First-principles data

According to HSE06 hybrid DFT, BaScO2(OH) in Pmc21 has a computed electronic band gap of 4.85 eV.

According to PW91, B2 W0.5Mo0.5 in Pm-3m (remark: doubtful) has a ⟨v_F⟩ of 6.003 10⁵ m/s.

According to HSE06 hybrid DFT, monoclinic Li2ThTeO6 in P21 has a computed lowest direct bandgap of 5.20 eV.

At the r2SCAN+U level, orthorhombic BaEu2NiO5 in Immm shows a heat of formation of -2.72 eV/atom.

In the lab, ScCuO2 (R-3m) shows a = 3.216, c = 17.089 Å (3-layer polytype, diffraction). At the DFT (PBEsol) level, delafossite ScCuO2 in R-3m shows a cell length a of 3.207 Å, a cell length c of 16.98 Å, a density of 4.627 g cm⁻³, an average nearest-neighbour interatomic distance of 1.890 Å, a minimum first-shell coordination distance d_min of Cu of 1.817 Å and a longest Cu bond length in the first coordination shell of 1.817 Å.

According to DFT (PBE), B2NP in P-4m2 (+1.5% uniaxial strain along [001]) has a computed minimum direct band gap of 0.547 eV.

Experimentally, unstrained Nb (Im-3m) has a volume of 18.07 Å³/atom (diffraction). According to DFT (PBEsol), body-centered cubic Nb ((001)-plane biaxial strain: +0.75%) has a volume of 17.7 Å³ per atom.

As measured, NiO (Fm-3m) has a density of 6.67 g/cm³ (bunsenite) and a cohesive energy of 4.8 eV per atom. At the DFT (PBE) level, cubic NiO in Fm-3m shows a density of 6.73 g cm⁻³, a formation energy with respect to competing phases of 209 meV per atom and an E_coh of 4.57 eV/atom.

According to AM05, a (10-10) slab of wurtzite AlP in P63mc (10.1 Å thick) has a surface IP of 5.62 eV.

At the r2SCAN meta-GGA level, Mg3Ti5C2O4 in P3m1 shows a formation energy with respect to competing phases of 32 meV per atom.

At the r2SCAN+rVV10 level, orthorhombic Lu3H2O3F in Imm2 shows a volume of 11.6 Å³ per atom.

According to DFT (PBEsol), B2 TaW has a bulk modulus of 267 GPa.

According to DFT (PBEsol), cubic YPt2In in Fm-3m has a volume of 18.9 Å³ per atom.

At the DFT (PBE) level, a neutral Cu_i center in orthorhombic ordered Hf0.25Zr0.75O2 in Pmm2 (24-atom simulation cell) shows a maximum change in position of a host atom of 0.275 Å.

At the r2SCAN meta-GGA level, L12 ZrAl3 shows a magnetic moment per atom of 0.00 Bohr magnetons per atom.

At the DFT-LDA level, trigonal InAuAgSb in P3m1 shows a computed electronic band gap of 0.00 eV.

At the r2SCAN meta-GGA level, δ′-Ti2N in I41/amd shows a ρ_el-ph (T = 300 K, lowest-resistivity direction) of 34.96 micro-ohm cm, a ratio of the largest to the smallest principal resistivity of 1.32, a Ziman resistivity ρ_e-ph at T = 77 K (r²SCAN) of 3.94 micro-ohm cm, a r2SCAN phonon-limited TCR at 300 K of 0.42 % per K, a r2SCAN Drude scattering time τ at 300 K of 13.4 fs and a plasma energy ħω_p (r2SCAN) of 3.09 eV.

According to DFT (PBEsol), InGaN2 in R3m (+3.6% uniaxial strain along [0001]) has a strain energy per atom of 14.51 meV per atom and a uniaxial stress (+ tensile, − compressive) of 9.811 GPa.

According to r2SCAN meta-GGA, tetragonal Mn2RhSn in I-4m2 has a heat of formation of -0.35 eV/atom.

At the DFT (PBE) level, tetragonal Pt5CdAs in P4/mmm shows a cell length a of 4.018 Å and a cell length c of 7.284 Å.

When unstrained KO3Cl (P21/m) is measured, the band gap is 8.0 eV (reflection and photoemission yield spectra). According to r2SCAN meta-GGA, high-pressure rhombohedral KO3Cl (fixed KO3Br cell) has a computed electronic band gap of 5.55 eV.

According to r2SCAN meta-GGA, hexagonal NaMn6Ge6 in P6/mmm has a heat of formation of -0.12 eV/atom.

According to r2SCAN meta-GGA, monoclinic Th(AsO4)Cl in C2/c has a heat of formation of -2.46 eV/atom.

According to DFT (PBE), a (11-20) slab of rhombohedral CuInSSe in R3m (4.0 Å thick) has a CBM depth below vacuum of 4.05 eV.